Calculated properties

* beta-cristobalite silica in I-42d: rigid-ion Morse (force field) (remark: doubtful) atomic volume 17.0 Å3/atom; vs observed: SiO2 (P3221): volume 12.55 Å³/atom (diffraction)
* MgPtAu6 in I4/mmm: r2SCAN theoretical fundamental gap including spin–orbit effects 0.00 eV
* MgBO2F in Cmc21: r2SCAN theoretical density 2.67 g/cm^3, energy relative to competing phases 111 meV atom⁻¹, energy of cohesion 5.85 eV atom⁻¹
* TaWMo2S8 in P3m1: r2SCAN+D3(BJ) c33 55.83 GPa, c44 14.34 GPa, ν_H 0.234
* MoCoIr2 in Amm2: r2SCAN modulus of elasticity in shear 161 GPa, elastic modulus 412 GPa, Poisson's coefficient ν 0.28, theoretical density 16.4 g/cm^3, bulk modulus under hydrostatic loading 307 GPa, universal elastic anisotropy index 0.10
* Sc3FeCo2 in P4/mmm: r2SCAN with spin–orbit coupling m_orb(Co) for M ∥ c 0.040 μ_B, orbital magnetic moment of cobalt with spins along the a axis 0.042 μ_B
* Hf2NbGe in P4/mmm: r2SCAN bulk elastic modulus 135 GPa
* BiTeSe in C2/m: r2SCAN with spin–orbit coupling (remark: The undoped crystal's own electrons and holes change the coefficient by 10 μV/K or more up to 10¹⁹ per cm³ at 600 K and up to 10²⁰ at 900 K, and the second set's often at heavier doping and lower temperature too. Those values hang on the gap, and on giving electrons and holes the same relaxation time. r2SCAN usually makes a gap too narrow. HSE06 gives these bands a gap of 0.33 eV) ratio of electrical conductivity to relaxation time at room temperature without doping 0.019 ×10¹⁸ per Ω m s, ratio of electrical conductivity to relaxation time at 600 K without doping 0.80 ×10¹⁸ per Ω m s, ratio of electrical conductivity to relaxation time at 900 K without doping 3.7 ×10¹⁸ per Ω m s
* CoPTe in P21/c: r2SCAN (remark: doubtful: so small a gap may close between the k-points) theoretical E_g 0.05 eV
* TiMo3Si2C6 in P3m1, ε_[0001] = +0.75%, uniaxial: HSE06 atomic volume 11.9 Å3/atom
* CuRuF7 in Imma: r2SCAN+U average Bader volume per Cu atom 8.8 Å3, average Bader volume per Ru atom 9.4 Å3, average Bader volume per F atom 14.7 Å3
* wurtzite-derived magnesium germanium nitride: an optimally tuned hybrid with spin-orbit coupling theoretical E_g 4.68 eV; vs observed: MgGeN2 (Pna21): band gap 4.28 eV (film, optical transmittance)
* W2Fe5AlB2 in P4/mbm: r2SCAN W-5d N(E_F) per eV per W atom 0.34, Fe-3d N(E_F) per eV per Fe atom 0.47, Al-3p N(E_F) per eV per Al atom 0.045, B-2p N(E_F) per eV per B atom 0.065
* Sc2TiRe3 in R-3m: r2SCAN modulus of elasticity in shear 59 GPa, elastic modulus 159 GPa
* CaYAsSe in R3m: r2SCAN+rVV10 rms displacement of Ca along c at 298 K 0.088 angstrom, √⟨u_⊥c²⟩ of Ca at 298 K 0.090 angstrom, rms displacement of Y along c at 298 K 0.082 angstrom, √⟨u_⊥c²⟩ of Y at 298 K 0.078 angstrom, rms displacement of As along c at 298 K 0.081 angstrom, √⟨u_⊥c²⟩ of As at 298 K 0.077 angstrom
* Sr2Ca2Pd3 in C2/m: r2SCAN 4d-projected electron count per Pd site in the occupied bands 9.7, centroid of the occupied Pd 4d PDOS (E_F = 0) -2.93 eV
* Sr2Pd3CuZn4 in P-4m2: r2SCAN CIE L* 86, a* (CIELAB colour) -2, color parameter b* 12, CIELAB chroma C* 12
* Li4VCl6F in R3m: r2SCAN+U E above hull 47 meV atom⁻¹, theoretical density 2.00 g/cm^3
* Tm3Mg3ZnGa2 in P-62m: r2SCAN (remark: 4f moments left out) magnetic moment per atom 0.00 Bohr magnetons per atom
* C9H18N2O3S in P21: HSE06 theoretical E_g 6.26 eV
* La2YSb3 in Immm: r2SCAN+rVV10 La-5d N(E_F) per eV per La atom 0.095, La-4f N(E_F) per eV per La atom 0.024, Y-4d N(E_F) per eV per Y atom 0.079, Sb-5s N(E_F) per eV per Sb atom 0.00, Sb-5p N(E_F) per eV per Sb atom 0.078
* NiPt5Cu4 in P4/mmm: r2SCAN (remark: metallic, and in good metals electrons carry most of the heat) K/G 3.01, compressional wave velocity 4.45 km s⁻¹, speed of sound (transverse waves) 2.13 km s⁻¹, mean acoustic wave velocity 2.40 km s⁻¹, Debye temperature (Θ_D) 301 K, minimum phonon thermal conductivity 0.86 W/m-K
* Tl2U3HfO12 in R-3m: r2SCAN effective mass of electrons 14.00 mₑ
* zincite (zinc oxide), pair made of Al incorporated on the Zn sublattice and N incorporated on the O sublattice: r2SCAN (+1/0) charge transition level above the VBM -0.05 eV
* Ba3Pd7In2 in R-3m: r2SCAN CIE L* 77, a* (CIELAB colour) -2, color parameter b* 2, CIELAB chroma C* 3
* La2RuN3 in C2/c, (023) facet: r2SCAN+rVV10 work function φ 2.84 eV
* Ti4SnC2P in P-6m2: r2SCAN ΔH_f -0.98 eV atom⁻¹
* Ni6Ga3Al in P21/m: r2SCAN density of states at the Fermi energy 0.58 per eV per atom
* CaC18 in P-62m: HSE06 theoretical E_g 0.00 eV
* TlOsHCl6 in Cm, 189Os Mössbauer spectrum: r2SCAN+rVV10 Os isomer shift relative to a ¹⁸⁹Ir source 0.96 mm/s
* Y3NiIn3Ga2 in P-62m: r2SCAN electric field gradient V_zz at In -9.43 ×10²¹ V/m², η_Q(In) 0.35, absolute value of eQV_zz/h at the indium nucleus 176 MHz, max. NQR freq. (In) 29.1 MHz, electric field gradient V_zz at Ga -8.02 ×10²¹ V/m², η_Q(Ga) 0.00
* Nb2RhTe4 in C2/m: r2SCAN small-sphere absorption in water over the 400–700 nm range 12 μm²/μm³, small-sphere absorption in water over the 700–1350 nm range 5.6 μm²/μm³